DFT results

Q: What does PBEsol, quasi-harmonic to first order give for LiHo2Al (Fm-3m)?
A: The average linear thermal expansion coefficient at 300 K (PBEsol) is 11.1 10⁻⁶/K, the average linear thermal expansion coefficient from 300 to 1000 K calculated with PBEsol is 11.7 10⁻⁶/K and the average Grüneisen parameter at 300 K (PBEsol) is 1.02.

Task: estimate the PBEsol, quasi-harmonic to first order result for Zn7Nb2N8 (F-43m).
Answer: average linear thermal expansion coefficient at 300 K (PBEsol) 6.1 10⁻⁶/K, average linear thermal expansion coefficient from 300 to 1000 K calculated with PBEsol 7.4 10⁻⁶/K, average Grüneisen parameter at 300 K (PBEsol) 1.14 and PBEsol thermal pressure coefficient at 300 K 3.08 MPa/K

Task: estimate the PBEsol, quasi-harmonic to first order result for YbAuHg (P-62m).
Answer: average linear thermal expansion coefficient at 300 K (PBEsol) 17.1 10⁻⁶/K, average linear thermal expansion coefficient from 300 to 1000 K calculated with PBEsol 17.4 10⁻⁶/K, average Grüneisen parameter at 300 K (PBEsol) 1.87 and PBEsol thermal pressure coefficient at 300 K 3.56 MPa/K

Q: What does PBEsol, quasi-harmonic to first order give for Tb2HgTl3 (Cmmm)?
A: The average linear thermal expansion coefficient at 300 K (PBEsol) is 19.0 10⁻⁶/K, the average Grüneisen parameter at 300 K (PBEsol) is 2.07 and the PBEsol thermal pressure coefficient at 300 K is 3.40 MPa/K.

Task: estimate the PBEsol, quasi-harmonic to first order result for ErMgZn2 (Fm-3m).
Answer: average linear thermal expansion coefficient at 300 K (PBEsol) 15.6 10⁻⁶/K, average linear thermal expansion coefficient from 300 to 1000 K calculated with PBEsol 16.2 10⁻⁶/K, average Grüneisen parameter at 300 K (PBEsol) 1.48 and PBEsol thermal pressure coefficient at 300 K 3.17 MPa/K

Task: estimate the PBEsol, quasi-harmonic to first order result for Zr3O (P-31m).
Answer: average linear thermal expansion coefficient at 300 K (PBEsol) 7.3 10⁻⁶/K, average linear thermal expansion coefficient from 300 to 1000 K calculated with PBEsol 8.1 10⁻⁶/K and average Grüneisen parameter at 300 K (PBEsol) 1.41

Q: What does PBEsol, quasi-harmonic to first order give for PrOs2B2 (Fddd)?
A: The average linear thermal expansion coefficient at 300 K (PBEsol) is 4.0 10⁻⁶/K, the average linear thermal expansion coefficient from 300 to 1000 K calculated with PBEsol is 4.9 10⁻⁶/K, the average Grüneisen parameter at 300 K (PBEsol) is 1.07, the axial thermal expansivity α_a at T = 300 K using the PBEsol functional is -0.8 10⁻⁶/K, the PBEsol linear thermal expansion coefficient along the b axis at 300 K is 7.7 10⁻⁶/K and the CTE ∥ c at 300 K (PBEsol) is 5.1 10⁻⁶/K.

Q: What does PBEsol, quasi-harmonic to first order give for Y4Ni2C5 (Pmm2)?
A: The average linear thermal expansion coefficient at 300 K (PBEsol) is 8.1 10⁻⁶/K, the average linear thermal expansion coefficient from 300 to 1000 K calculated with PBEsol is 9.1 10⁻⁶/K, the average Grüneisen parameter at 300 K (PBEsol) is 1.40 and the PBEsol thermal pressure coefficient at 300 K is 3.35 MPa/K.

Q: What does PBEsol, quasi-harmonic to first order give for monoclinic AlNbO4 (C2/m)?
A: The average linear thermal expansion coefficient at 300 K (PBEsol) is 3.6 10⁻⁶/K, the average linear thermal expansion coefficient from 300 to 1000 K calculated with PBEsol is 5.1 10⁻⁶/K and the average Grüneisen parameter at 300 K (PBEsol) is 0.78.

Q: What does PBEsol, quasi-harmonic to first order give for GaGe3Si6 (I-4m2)?
A: The average linear thermal expansion coefficient at 300 K (PBEsol) is 3.2 10⁻⁶/K, the average linear thermal expansion coefficient from 300 to 1000 K calculated with PBEsol is 4.0 10⁻⁶/K and the average Grüneisen parameter at 300 K (PBEsol) is 0.44.

Q: What does PBEsol, quasi-harmonic to first order give for YThSbP (R3m)?
A: The average linear thermal expansion coefficient at 300 K (PBEsol) is 8.2 10⁻⁶/K, the average linear thermal expansion coefficient from 300 to 1000 K calculated with PBEsol is 8.7 10⁻⁶/K and the average Grüneisen parameter at 300 K (PBEsol) is 1.44.

Task: estimate the PBEsol, quasi-harmonic to first order result for sulvanite-type Cu3TaS4 (P-43m).
Answer: average linear thermal expansion coefficient at 300 K (PBEsol) 12.5 10⁻⁶/K, average linear thermal expansion coefficient from 300 to 1000 K calculated with PBEsol 13.2 10⁻⁶/K, average Grüneisen parameter at 300 K (PBEsol) 0.89 and PBEsol thermal pressure coefficient at 300 K 1.65 MPa/K

Q: What does PBEsol, quasi-harmonic to first order give for Cs2Mo3As3 (P-6m2)?
A: The average linear thermal expansion coefficient at 300 K (PBEsol) is 18.0 10⁻⁶/K, the average Grüneisen parameter at 300 K (PBEsol) is 1.22 and the PBEsol thermal pressure coefficient at 300 K is 1.78 MPa/K.

Q: What does PBEsol, quasi-harmonic to first order give for Cu6P2Se (I4/mmm)?
A: The average linear thermal expansion coefficient at 300 K (PBEsol) is 17.3 10⁻⁶/K, the average linear thermal expansion coefficient from 300 to 1000 K calculated with PBEsol is 18.1 10⁻⁶/K, the average Grüneisen parameter at 300 K (PBEsol) is 2.17 and the PBEsol thermal pressure coefficient at 300 K is 6.03 MPa/K.

Q: What does PBEsol, quasi-harmonic to first order give for ZrPdP (Pnma)?
A: The average linear thermal expansion coefficient at 300 K (PBEsol) is 10.1 10⁻⁶/K, the average linear thermal expansion coefficient from 300 to 1000 K calculated with PBEsol is 10.8 10⁻⁶/K, the average Grüneisen parameter at 300 K (PBEsol) is 2.24 and the PBEsol thermal pressure coefficient at 300 K is 5.57 MPa/K.

Q: What does PBEsol, quasi-harmonic to first order give for Zr5PdBi3 (P63/mcm)?
A: The average linear thermal expansion coefficient at 300 K (PBEsol) is 10.8 10⁻⁶/K, the average linear thermal expansion coefficient from 300 to 1000 K calculated with PBEsol is 11.3 10⁻⁶/K, the average Grüneisen parameter at 300 K (PBEsol) is 1.97 and the PBEsol thermal pressure coefficient at 300 K is 3.69 MPa/K.

Q: What does PBEsol, quasi-harmonic to first order give for NiBe3Al2 (Cmcm)?
A: The average linear thermal expansion coefficient at 300 K (PBEsol) is 12.5 10⁻⁶/K, the average linear thermal expansion coefficient from 300 to 1000 K calculated with PBEsol is 14.8 10⁻⁶/K and the average Grüneisen parameter at 300 K (PBEsol) is 1.61.

Q: What does PBEsol, quasi-harmonic to first order give for Nd4N3S (Pm-3m)?
A: The average linear thermal expansion coefficient at 300 K (PBEsol) is 15.5 10⁻⁶/K, the average linear thermal expansion coefficient from 300 to 1000 K calculated with PBEsol is 16.2 10⁻⁶/K, the average Grüneisen parameter at 300 K (PBEsol) is 2.94 and the PBEsol thermal pressure coefficient at 300 K is 5.98 MPa/K.

Measurements on TiH2 (Fm-3m) find a linear thermal expansion coefficient of 12.53 10⁻⁶/K (powder, 303 to 673 K, in-situ EXAFS).
Q: What does PBEsol, quasi-harmonic to first order give for tetragonal TiH2?
A: The average linear thermal expansion coefficient at 300 K (PBEsol) is 6.5 10⁻⁶/K, the average linear thermal expansion coefficient from 300 to 1000 K calculated with PBEsol is 12.0 10⁻⁶/K and the average Grüneisen parameter at 300 K (PBEsol) is 1.18.

Task: estimate the PBEsol, quasi-harmonic to first order result for LaRuPO (P4/nmm).
Answer: average linear thermal expansion coefficient at 300 K (PBEsol) 7.1 10⁻⁶/K, average linear thermal expansion coefficient from 300 to 1000 K calculated with PBEsol 7.8 10⁻⁶/K and average Grüneisen parameter at 300 K (PBEsol) 1.07

Q: What does PBEsol, quasi-harmonic to first order give for K3Ni6Ge2P4 (Cm)?
A: The average linear thermal expansion coefficient at 300 K (PBEsol) is 17.3 10⁻⁶/K, the average linear thermal expansion coefficient from 300 to 1000 K calculated with PBEsol is 18.0 10⁻⁶/K and the average Grüneisen parameter at 300 K (PBEsol) is 0.92.

Q: What does PBEsol, quasi-harmonic to first order give for Th3NbInSn4 (Cmcm)?
A: The average linear thermal expansion coefficient at 300 K (PBEsol) is 9.4 10⁻⁶/K, the average linear thermal expansion coefficient from 300 to 1000 K calculated with PBEsol is 9.7 10⁻⁶/K and the average Grüneisen parameter at 300 K (PBEsol) is 1.62.

In experiments on MoAlSi (TaSi2 type, P6222), the linear thermal expansion coefficient is 8.9 10⁻⁶/K (along a, mean up to 800 C, X-ray lattice parameters).
Task: estimate the PBEsol, quasi-harmonic to first order result for MoAlSi (P3212).
Answer: average linear thermal expansion coefficient at 300 K (PBEsol) 7.3 10⁻⁶/K, average linear thermal expansion coefficient from 300 to 1000 K calculated with PBEsol 8.2 10⁻⁶/K, average Grüneisen parameter at 300 K (PBEsol) 1.57 and PBEsol thermal pressure coefficient at 300 K 4.03 MPa/K

Task: estimate the PBEsol, quasi-harmonic to first order result for LuCuAs2 (P4/nmm).
Answer: average linear thermal expansion coefficient at 300 K (PBEsol) 14.1 10⁻⁶/K, average linear thermal expansion coefficient from 300 to 1000 K calculated with PBEsol 14.6 10⁻⁶/K, average Grüneisen parameter at 300 K (PBEsol) 1.85 and PBEsol thermal pressure coefficient at 300 K 4.26 MPa/K

Q: What does PBEsol, quasi-harmonic to first order give for WC-type MoP?
A: The average linear thermal expansion coefficient at 300 K (PBEsol) is 5.4 10⁻⁶/K, the average linear thermal expansion coefficient from 300 to 1000 K calculated with PBEsol is 6.2 10⁻⁶/K, the average Grüneisen parameter at 300 K (PBEsol) is 1.48 and the PBEsol thermal pressure coefficient at 300 K is 3.69 MPa/K.

Q: What does PBEsol, quasi-harmonic to first order give for LaCo6Ni6B6 (R-3m)?
A: The average linear thermal expansion coefficient at 300 K (PBEsol) is 7.5 10⁻⁶/K, the average linear thermal expansion coefficient from 300 to 1000 K calculated with PBEsol is 8.9 10⁻⁶/K, the average Grüneisen parameter at 300 K (PBEsol) is 1.45 and the PBEsol thermal pressure coefficient at 300 K is 5.07 MPa/K.

Task: estimate the PBEsol, quasi-harmonic to first order result for ScZr (Fd-3m).
Answer: average linear thermal expansion coefficient at 300 K (PBEsol) 9.4 10⁻⁶/K, average linear thermal expansion coefficient from 300 to 1000 K calculated with PBEsol 10.3 10⁻⁶/K and average Grüneisen parameter at 300 K (PBEsol) 1.13

Task: estimate the PBEsol, quasi-harmonic to first order result for Mg3ZrHg5 (I4mm).
Answer: average linear thermal expansion coefficient at 300 K (PBEsol) 22.4 10⁻⁶/K, average Grüneisen parameter at 300 K (PBEsol) 2.25 and PBEsol thermal pressure coefficient at 300 K 4.46 MPa/K

Q: What does PBEsol, quasi-harmonic to first order give for SrCaTl16 (P4/mmm)?
A: The average linear thermal expansion coefficient at 300 K (PBEsol) is 31.4 10⁻⁶/K, the average Grüneisen parameter at 300 K (PBEsol) is 2.29 and the PBEsol thermal pressure coefficient at 300 K is 3.35 MPa/K.

Q: What does PBEsol, quasi-harmonic to first order give for Ba2PbBi2 (Immm)?
A: The average linear thermal expansion coefficient at 300 K (PBEsol) is 17.0 10⁻⁶/K, the average linear thermal expansion coefficient from 300 to 1000 K calculated with PBEsol is 17.2 10⁻⁶/K, the average Grüneisen parameter at 300 K (PBEsol) is 1.58 and the PBEsol thermal pressure coefficient at 300 K is 1.75 MPa/K.

Task: estimate the PBEsol, quasi-harmonic to first order result for GdAcO3 (Pnma).
Answer: average linear thermal expansion coefficient at 300 K (PBEsol) 6.7 10⁻⁶/K, average linear thermal expansion coefficient from 300 to 1000 K calculated with PBEsol 7.5 10⁻⁶/K and average Grüneisen parameter at 300 K (PBEsol) 1.18

Task: estimate the PBEsol, quasi-harmonic to first order result for V14RuAs (Pm-3m).
Answer: average linear thermal expansion coefficient at 300 K (PBEsol) 7.9 10⁻⁶/K, average linear thermal expansion coefficient from 300 to 1000 K calculated with PBEsol 8.7 10⁻⁶/K, average Grüneisen parameter at 300 K (PBEsol) 1.62 and PBEsol thermal pressure coefficient at 300 K 4.88 MPa/K